Computed values

We ran r2SCAN meta-GGA on Ga4In2P3Sb3 [P3m1] and found that its volume is 26.3 Å³ per atom. We ran r²SCAN+D3(BJ) on Sn [Cmcm] (-3% (001) biaxial strain) and found that its volume is 36.1 Å³ per atom. Experimentally, unstrained Sn (I41/amd) has a volume of 27.06 Å³/atom (298 K, diffraction). When Ga7AlN2Sb6 [R3m] is calculated with PET-MAD-S 1.6 (machine-learned potential), the volume is 24.4 Å³ per atom. When Rb2MgTe2O6 [R-3m] is calculated with r2SCAN meta-GGA, the volume is 17.6 Å³ per atom. We ran HSE12s on PtHfGe [Pnma] (+0.5% (010) biaxial strain) and found that its volume is 16.8 Å³ per atom. We ran TM on ZnMg2N2 [I4/mmm] (+1% strain applied along the [100] axis) and found that its volume is 11.9 Å³ per atom. We ran DFT (PBEsol) on Ag6N2O6SeS [R3] and found that its volume is 14.4 Å³ per atom. When UCe2Na2S6 [C2/m] is calculated with r²SCAN+rVV10, the volume is 26.1 Å³ per atom. When ZnAg2SiTe4 [I-42m] is calculated with HSE06+D3, the volume is 28.5 Å³ per atom. We ran r2SCAN meta-GGA on a random alloy of Ga0.933Ir0.067As [F-43m] and found that its volume is 22.6 Å³ per atom. When Fe2LaGe [P63/mmc] is calculated with r2SCAN meta-GGA, the volume is 19.7 Å³ per atom. When InCu6Ag [P-6m2] is calculated with r2SCAN meta-GGA, the volume is 13.4 Å³ per atom.